Compound  Symmetry  expt.  Method  net magnetic moment μ [Bohr magnetons per atom]
K3CeU3Se8  R-3m  -  r2SCAN+rVV10  0.6
barium ruthenate  P63/mmc  BaRuO3 (3C cubic perovskite, Pm-3m): saturation moment per atom 0.16 μB  DFT-r2SCAN  0.1
MnPt2Zn  Pmmm  -  DFT-r2SCAN  0.0
RbFeZrSe3  P21/m  -  r2SCAN+rVV10  0.0